Experimental results

Experiment gives C10H5ClO3 (P-1, 38 atoms per cell, 100 K, diffraction) a unit cell volume of 417.8 Å³. Experiments find that Cs3Bi2I6Cl3 (trigonal layered <111> halide perovskite, P-3m1, Z = 1, 300 K, synchrotron powder XRD refinement) has a unit cell volume of 590.5 Å³. Experiments find that C10H5F3N4S (P-1, Z = 2, 293 K, diffraction) has a unit cell volume of 531 Å³. Experiment gives Ba2NaOsO6 (Fm-3m, 40 atoms per cell) a unit cell volume of 569.1 Å³. Experiments find that SiC (β, cubic, F-43m, 8 atoms per cell, 300 K) has a unit cell volume of 82.88 Å³. Experiments find that K2NaCrF6 (elpasolite, Fm-3m, 40 atoms per cell, X-ray diffraction) has a unit cell volume of 564.8 Å³. Experiment gives Ca (Fm-3m, 4 atoms per cell, 299 K, diffraction) a unit cell volume of 174.5 Å³. Experiment gives Ti6Sn5 (Immm, 44 atoms per cell, diffraction) a unit cell volume of 887.8 Å³.